Simulation summary

Formula & Space group & expt. & Functional & Remark & Result \\
\hline
calcium indium chloride (CaInCl₃) & R3̄ & - & r2SCAN+rVV10 & without LO-TO splitting & highest zone-center phonon 242 cm⁻¹ \\
yttrium copper sulfide (YCuS₂) & R3m & YCuS2 (Pnma): volume 21.06 Å³/atom (diffraction) & r2SCAN meta-GGA & - & volume 21.0 Å³ per atom \\
Au-Ag-In compound AuAg₂In & P6̄m2 & - & PET-OMat-S (machine-learned potential) & - & elastic constant C44 30.49 GPa; Poisson's ratio (Hill average) 0.403; longitudinal speed of sound in a polycrystal 2.894 km/s; transverse speed of sound in a polycrystal 1.165 km/s; elastic Debye temperature 146.1 K \\
scandium orthotantalate (ScTaO₄) & I4̄m2 & - & DFT (PBE) & - & hole mass (harmonic mean over directions) 1.805 m_e \\